DFT (r2SCAN) gives brannerite-type CuV2O6 [C2/m] a Néel temperature of 18 K, a mean-field estimate of the ordering temperature of 25 K, a TCW of -5.7 K, a bandwidth of the spin-wave dispersion of 18 meV, a speed of the fastest magnons of 6.5 km/s and a lowest magnon velocity of 2.8 km/s. Measurements on CuV2O6 (P-1) find a Néel temperature of 22.6 K (for Cu, of the Cu moments, by nuclear magnetic resonance, on a powder).
DFT (r2SCAN) gives AcZrSbO6 [P-31c] a magnitude of the O quadrupole coupling constant of 4.27 MHz and a highest nuclear quadrupole resonance frequency of oxygen of 1.27 MHz.
DFT (r2SCAN) predicts that Ca2BeN2 [C2/m] has a modulus of rigidity (G) of 36 GPa and a Young's modulus E of 93 GPa.
r2SCAN with HSE06 band edges predicts that an oxygen vacancy (V_O) in SrLu2O4 [Pnma] (4c (0.48, 0.25, 0.28)) (remark: further charges may be stable) has a zero-phonon energy for hole capture at a centre of charge +1 of 2.82 eV, a mean phonon energy of the q → q + 1 hole-capture transition with q = +1 of 44 meV and a PL peak position for radiative hole capture by the +1 charge state of 1.79 eV.
r2SCAN with spin–orbit coupling predicts that electrons in Ba4SrF10 [I4/m] has a thermopower S with 1e+18 carriers/cm³ at 600 K of -501 uV/K, a thermopower S with 1e+19 carriers/cm³ at 600 K of -305 uV/K, a thermopower S with 1e+20 carriers/cm³ at 600 K of -131 uV/K and a thermopower S with 1e+21 carriers/cm³ at 600 K of -52 uV/K.
DFT (r2SCAN) predicts that LaRh2In2B [P4/mmm] (constrained to the LaCo2In2B lattice) has an electronic DOS in a window of about ±0.2 eV centered on the Fermi energy of 0.739 states/eV per atom.
DFT (r2SCAN) predicts that the (021) Cu4ZnSi2S7 surface [Cc] (remark: may be polar) has a surface energy σ of 0.51 J m⁻².
DFT (r2SCAN) gives BaMg4In [Cmcm] a ratio of absorption cross-section to particle volume for a small sphere suspended in water at wavelengths of 400 to 700 nm of 16 μm²/μm³ and a ratio of absorption cross-section to particle volume for a small sphere suspended in water at wavelengths of 700 to 1350 nm of 5.6 μm²/μm³.
GW (G0W0@r2SCAN) predicts that delafossite AgFeO2 [R-3m] has a calculated electronic band gap of 2.05 eV. In the lab, it shows an optical gap of 1.82 eV (3-layer polytype, powder, diffuse reflectance).
DFT (r2SCAN) gives La2VIr4Si3 [P-4m2] an electronic DOS in a window of about ±0.4 eV centered on the Fermi energy of 0.571 states/eV per atom, a spin polarisation of the electronic states near the Fermi level of -6.91 % and a maximum local spin moment of 0.932 Bohr magnetons.
DFT (r2SCAN) gives LaMg4Rh2 [P42/mnm] an average Bader charge of La of 1.34 e, an average Bader charge of Mg of 1.34 e and an average Bader charge of Rh of -3.34 e.
r2SCAN+DMFT at 600 K with a fixed double counting gives Sc2V2C3 [C2/m] a relative DMFT spectral weight of the magnetic ions at the poorer gap edge (taken as 0 for no gap or a gap set by a wide band) of 0.00 %.